zirconium tin carbide MAX phase | r2SCAN | bulk modulus 137 GPa
NbVCo2Ge2 in Pm | r2SCAN | bulk modulus 193 GPa
chalcopyrite BeGeP2 | r2SCAN+rVV10 | bulk modulus 93 GPa
AgZnAlF6 in P-31c | r2SCAN | bulk modulus 60 GPa
Ba8Te4Se3S in R-3m | r2SCAN+rVV10 | bulk modulus 37 GPa
BaCa2Zn2MgCd in R3m, No. 160 | PET-OMAD-S (machine-learned potential) | bulk modulus 23 GPa
Na2SnAs2 in P-3m1, No. 164 | PET-OMat-S (machine-learned potential) | bulk modulus 29 GPa
alpha-elemental tin | r2SCAN0 | bulk modulus 48 GPa; vs measured: bulk modulus 43 GPa (diamond cubic (alpha))